Within DFT (LDA), Fe3GaAl2 (space group P4/mmm) (remark: doubtful: it includes the strain energy of another functional's geometry) is found to have a formation energy from the elements of -0.26 eV per atom.

HfPd6Ag (space group P4/mmm) was studied in DFT-r2SCAN, where its formation energy from the elements equals -0.48 eV per atom.

CsGaBr3 (space group Fm-3m) was studied in HSE06+D3, where its formation energy from the elements equals -1.32 eV per atom.

Within r2SCAN+rVV10, scandium monotelluride (space group P-6m2) is found to have a formation energy from the elements of -1.30 eV per atom.

Within DFT-r2SCAN, Ca2MnIr2 (space group Immm) is found to have a formation energy from the elements of -0.45 eV per atom.

SrLa3MgAlO8 (space group Amm2) was studied in DFT-r2SCAN, where its formation energy from the elements equals -3.46 eV per atom.

Cs3Na2Cl3IBr (space group I-4m2) was studied in DFT-PBEsol, where its formation energy from the elements equals -1.75 eV per atom.

Within SevenNet-0 (machine-learned potential), Ba5PbSr2Ta4O18 (space group P-6) is found to have a formation energy from the elements of -2.91 eV per atom.

Within DFT (LDA), FeCo5Cd2 (space group I4/mmm) is found to have a formation energy from the elements of 0.18 eV per atom.

SrHfTeO6 (space group P312) was studied in MACE-MPA-0 (machine-learned potential), where its formation energy from the elements equals -2.58 eV per atom.

In experiments on Fe3Al (Fm-3m), the formation enthalpy is -78 kJ/mol (assessed experimental data). Within DFT-r2SCAN, triiron aluminide (space group P6_3/mmc) is found to have a formation energy from the elements of -0.14 eV per atom.

KAgZrF6 (space group P312) was studied in PET-MAD-S 1.6 (machine-learned potential), where its formation energy from the elements equals -3.22 eV per atom.

Within DFT-r2SCAN, ThVB4 (space group Cmmm) is found to have a formation energy from the elements of -0.71 eV per atom.

MgScNO (space group Pbcm) was studied in SevenNet-0 (machine-learned potential), where its formation energy from the elements equals -2.22 eV per atom.

Mg3Pd4Sn (space group I4/mmm) was studied in DFT-r2SCAN, where its formation energy from the elements equals -0.69 eV per atom.

Zn3TeSe2 (space group Cc) was studied in r2SCANh, where its formation energy from the elements equals -0.80 eV per atom.